DFT results

With r2SCAN meta-GGA, we obtain for WGe$_2$ (Pnma, no. 62) (remark: without LO-TO splitting) a highest optical phonon frequency at Γ of 282 cm^-1. Calculations on Sr2CrO5 (C2/m) with r2SCAN meta-GGA (remark: has imaginary modes; without LO-TO splitting) yield a highest optical phonon frequency at Γ of 952 cm^-1. With GGA-PBEsol, we obtain for CoNiAgIr (Pmm2, no. 25) (uniaxial ε_[010] = +1%, ε$_⊥$ = 0) (remark: without LO-TO splitting) a highest optical phonon frequency at Γ of 249 cm^-1. With GGA-PBEsol, we obtain for RhPt (Pm-3m, no. 221) (remark: without LO-TO splitting) a highest optical phonon frequency at Γ of 176 cm^-1. With r2SCAN meta-GGA, we obtain for Hf$_5$Cr (Cmmm, no. 65) (remark: without LO-TO splitting) a highest optical phonon frequency at Γ of 234 cm^-1. Calculations on C$_7$H$_5$As (Pc, no. 7) with rVV10 (remark: without LO-TO splitting) yield a highest optical phonon frequency at Γ of 3329 cm^-1. With SevenNet-l3i5 (machine-learned potential), we obtain for Ba$_2$LuO$_3$F (P4/nmm, no. 129) (remark: without LO-TO splitting) a highest optical phonon frequency at Γ of 559 cm^-1. Calculations on Mg2Pb2SSe3 (P3m1) (on the lattice of Mg2Cd2SSe3) with GGA-PBEsol (remark: without LO-TO splitting) yield a highest optical phonon frequency at Γ of 367 cm^-1. Calculations on TaMn$_4$Mo$_5$ (P4/mmm, no. 123) with PET-OMat-S (machine-learned potential) (remark: without LO-TO splitting) yield a highest optical phonon frequency at Γ of 242 cm^-1. Calculations on Co$_2$Al$_3$ (R-3m, no. 166) with EAM (force field) (remark: doubtful: it relaxed to a cell whose proportions differ from the given one's by over 8%; without LO-TO splitting) yield a highest optical phonon frequency at Γ of 303 cm^-1. With GGA-PBEsol, we obtain for alpha-cristobalite SiO$_2$ (P4$_1$2$_1$2, no. 92) (remark: without LO-TO splitting) a highest optical phonon frequency at Γ of 1178 cm^-1. In the lab, it shows a highest zone-centre phonon of 1196 cm⁻¹ (powder, infrared spectroscopy). With r2SCAN meta-GGA, we obtain for BaCaMgF6 (P-31c) (remark: has imaginary modes; without LO-TO splitting) a highest optical phonon frequency at Γ of 508 cm^-1. With r²SCAN+rVV10, we obtain for Ga3AsSe3 (Cm) (remark: without LO-TO splitting) a highest optical phonon frequency at Γ of 295 cm^-1. With r²SCAN+rVV10, we obtain for Y$_2$GeSe$_4$ (Fd-3m, no. 227) (remark: without LO-TO splitting) a highest optical phonon frequency at Γ of 228 cm^-1. With HSE06 hybrid DFT, we obtain for SrCaN4 (C2) (+2% uniaxial strain along [010]) (remark: without LO-TO splitting) a highest optical phonon frequency at Γ of 1662 cm^-1. With GGA-PBEsol, we obtain for Li$_2$MgSnSe$_4$ (P2/m, no. 10) (remark: without LO-TO splitting) a highest optical phonon frequency at Γ of 302 cm^-1. Calculations on alpha-YC$_2$ with r2SCAN meta-GGA (remark: without LO-TO splitting) yield a highest optical phonon frequency at Γ of 1678 cm^-1. Calculations on Y2GeC (P63/mmc) with HISS (remark: without LO-TO splitting) yield a highest optical phonon frequency at Γ of 533 cm^-1. With r2SCAN meta-GGA, we obtain for Ag$_2$Al (C2/m, no. 12) (remark: without LO-TO splitting) a highest optical phonon frequency at Γ of 245 cm^-1. Calculations on AuVS$_2$ (P6$_3$/mmc, no. 194) with r²SCAN+U (remark: without LO-TO splitting) yield a highest optical phonon frequency at Γ of 458 cm^-1. Calculations on GaIrS3 (P21/m) with r²SCAN+rVV10 (remark: without LO-TO splitting) yield a highest optical phonon frequency at Γ of 424 cm^-1. Calculations on Ag$_3$In (P-6m2, no. 187) with GGA-PBEsol (remark: without LO-TO splitting) yield a highest optical phonon frequency at Γ of 174 cm^-1. Calculations on N$_2$H$_9$InP$_2$O$_8$ (Fdd2, no. 43) with r2SCAN meta-GGA (remark: has imaginary modes; without LO-TO splitting) yield a highest optical phonon frequency at Γ of 3343 cm^-1. With SevenNet-0 (machine-learned potential), we obtain for TaRhCoHg (I-4m2, no. 119) (remark: doubtful: it relaxed to a cell whose proportions differ from the given one's by over 8%; without LO-TO splitting) a highest optical phonon frequency at Γ of 158 cm^-1.